Simulation summary

In the lab, unstrained Zr2Ag (I4/mmm) shows a volume of 21.08 Å³/atom (diffraction). At the AM05 level, tetragonal Zr<sub>2</sub>Ag (I4/mmm) (+0.75% biaxial strain parallel to (001)) shows a volume of 20.7 Å³ per atom.